Calculated properties

LDA (VWN) gives a two-dimensional (2D) nanosheet of r-boron nitride [R3m, no. 160] (number of layers: 3) a directionally averaged hole effective mass (harmonic mean) of 1.109 m_e. LDA gives Zn2STe [R3m] (-1% uniaxial strain along [0001]) a directionally averaged hole effective mass (harmonic mean) of 0.198 m_e, a strain energy per atom of 0.707 meV atom⁻¹ and an axial stress under uniaxial loading (tensile positive) of -0.972 GPa. GFN1-xTB (tight binding) gives B2 N1 P1 [P-4m2, no. 115] a directionally averaged hole effective mass (harmonic mean) of 0.401 m_e, a Hill-averaged shear modulus GH of 190.8 GPa, an E_Hill of 450.6 GPa, a single-crystal elastic constant C11 of 512.4 GPa and a single-crystal elastic constant C12 of 48.35 GPa. LDA predicts that plumbous chloride (PbCl2) [Fm-3m, no. 225] has a directionally averaged hole effective mass (harmonic mean) of 1.291 m_e. r2SCAN gives calcium fluosilicate (CaSiF6) [Fm-3m, no. 225] (remark: doubtful) a directionally averaged hole effective mass (harmonic mean) of 4.845 m_e. PBEsol predicts that anatase titanium(IV) oxide [I41/amd, no. 141] ((001) biaxial strain, ε∥ = +2%, ε⊥ = 0) has a directionally averaged hole effective mass (harmonic mean) of 1.405 m_e, a strain energy per atom of 12.84 meV atom⁻¹ and an average in-plane normal stress (+ tensile, − compressive) of 9.045 GPa. Measurements on unstrained TiO2 (anatase, I41/amd) find a hole mass of 0.8 m_e. r2SCAN predicts that Ca1 Ge1 H2 O4 [I-42d, no. 122] has a directionally averaged hole effective mass (harmonic mean) of 2.791 m_e. MS2 gives cubic trilithium antimonide (-0.8% (001) biaxial strain) a directionally averaged hole effective mass (harmonic mean) of 0.294 m_e, a strain energy per atom of 0.315 meV atom⁻¹ and an average in-plane normal stress (+ tensile, − compressive) of -0.361 GPa. vdW-DF-cx predicts that tetragonal rutile tin(IV) oxide (3 GPa) has a directionally averaged hole effective mass (harmonic mean) of 1.447 m_e. LDA gives As1 B2 Sb1 [R3m, no. 160] (ε_[0001] = +1.5%, uniaxial) a directionally averaged hole effective mass (harmonic mean) of 0.238 m_e, a strain energy per atom of 3.062 meV atom⁻¹ and an axial stress under uniaxial loading (tensile positive) of 4.219 GPa. LDA predicts that ZnCdIn4Se8 [C2] (-1% uniaxial strain along [001]) has a directionally averaged hole effective mass (harmonic mean) of 0.227 m_e. PBEsol predicts that wurtzite BP [P63mc] has a directionally averaged hole effective mass (harmonic mean) of 0.363 m_e, a Hill-averaged shear modulus GH of 163.7 GPa, an E_Hill of 371.7 GPa, a single-crystal elastic constant C11 of 412.6 GPa and a single-crystal elastic constant C12 of 63.31 GPa. Experiment gives BP (F-43m) a shear modulus of 136 GPa and a Young's modulus of 362 GPa (polycrystal, nanoindentation). PBEsol gives CdZnS2 [Pm] (+1.5% biaxial strain in the (001) plane, other dimensions held) a directionally averaged hole effective mass (harmonic mean) of 0.336 m_e, a strain energy per atom of 4.052 meV atom⁻¹ and an average in-plane normal stress (+ tensile, − compressive) of 2.196 GPa. LDA gives cubic potassium metatantalate (10 GPa) (remark: doubtful) a directionally averaged hole effective mass (harmonic mean) of 1.353 m_e. vdW-DF-C09 gives zinc-blende indium monophosphide ((001) biaxial strain, ε∥ = +1.5%, ε⊥ = 0) (remark: doubtful: the gap is so narrow that the bands may be inverted) a directionally averaged hole effective mass (harmonic mean) of 0.065 m_e. Experimentally, unstrained InP (F-43m) has a hole mass of 0.64 m_e. GLLB-SC gives AlSb [F-43m] a directionally averaged hole effective mass (harmonic mean) of 0.220 m_e. Experimentally, it has a hole mass of 0.4 m_e (zincblende, 300 K). mBJ gives β-strontium carbodiimide (-1.6% (0001) biaxial strain) a directionally averaged hole effective mass (harmonic mean) of 1.020 m_e. PBEsol predicts that ordered Hg0.5Mg0.5S [P3m1, no. 156] has a directionally averaged hole effective mass (harmonic mean) of 0.289 m_e, a Hill-averaged shear modulus GH of 15.93 GPa, an E_Hill of 43.80 GPa, a single-crystal elastic constant C11 of 82.27 GPa and a single-crystal elastic constant C12 of 51.48 GPa. PBE gives ordered Sn0.5Si0.5S2 [Fmm2, no. 42] (remark: doubtful) a directionally averaged hole effective mass (harmonic mean) of 1.897 m_e. PW91 predicts that w-aluminium nitride (-1.5% (0001) biaxial strain) has a directionally averaged hole effective mass (harmonic mean) of 0.776 m_e. GLLB-SC predicts that Cd1 Hg1 Te3 Zn1 [Imm2, no. 44] has a directionally averaged hole effective mass (harmonic mean) of 0.122 m_e. PBE gives rock-salt rubidium fluoride [Fm-3m, no. 225] (2 GPa) (remark: doubtful) a directionally averaged hole effective mass (harmonic mean) of 2.402 m_e. r2SCAN gives sodium iodide (NaI) [Fm-3m, no. 225] (2 GPa) a directionally averaged hole effective mass (harmonic mean) of 0.748 m_e. LDA+SOC predicts that wurtzite SiGe [P63mc] (remark: doubtful: the gap is so narrow that the bands may be inverted) has a directionally averaged hole effective mass (harmonic mean) of 0.160 m_e.